Gd3NCl6 (space group P-1)
functional: DFT-r2SCAN
remark: without LO-TO splitting
highest optical phonon frequency at Γ: 565 1/cm

beryllium zinc telluride BeZn₂Te₃ (space group P3m1), at 0.5 GPa
functional: DFT-PBEsol
remark: without LO-TO splitting
highest optical phonon frequency at Γ: 472 1/cm

intermetallic TaNbNi₄Al₆ (space group I4/mmm)
functional: DFT-r2SCAN
remark: without LO-TO splitting
highest optical phonon frequency at Γ: 368 1/cm

rhombohedral Al4C3 (space group R-3m), +3.6% shear strain between [0001] and [11-20]
functional: DFT-HSE06
remark: without LO-TO splitting
highest optical phonon frequency at Γ: 889 1/cm
measured: Al4C3 (R-3m): highest zone-centre phonon 864 cm⁻¹ (the highest of six Raman-active modes, at room temperature, by Raman spectroscopy, on a powder)

RbCd(CO₃)F (space group P6̄c2)
functional: DFT-r2SCAN
remark: without LO-TO splitting
highest optical phonon frequency at Γ: 1436 1/cm
measured: RbCd(CO3)F (P-6m2): highest zone-centre phonon 1442 cm⁻¹ (powder, FTIR absorption in KBr)

C22H14N2 (space group P21/c)
functional: r2SCAN+D3(BJ)
remark: without LO-TO splitting
highest optical phonon frequency at Γ: 3569 1/cm

Al2Te2BrI (space group Cm)
functional: r2SCAN+D3(BJ)
remark: without LO-TO splitting
highest optical phonon frequency at Γ: 439 1/cm

CGe₂Si₅ (space group P3m1)
functional: DFT-PBEsol
remark: without LO-TO splitting
highest optical phonon frequency at Γ: 627 1/cm